r2SCAN+U run on Li3Co2Fe2O8 (C2/m) finished: crystal density = 4.74 g/cc
PBE+D2 run on L12 ScAl3 (Pm-3m), at 10 GPa finished: volume = 15 A^3/atom
DFT (r2SCAN) run on intermetallic CaTi3Bi4 (Fmmm, orthorhombic) finished: net spin moment = 0.0 Bohr magnetons per atom
DFT (PBEsol) run on zircon-type LuPO4 (I4_1/amd, tetragonal) finished: bulk modulus K = 157 GPa; vs measured: bulk modulus 169.3 GPa (Hill average of elastic constants measured by Brillouin scattering)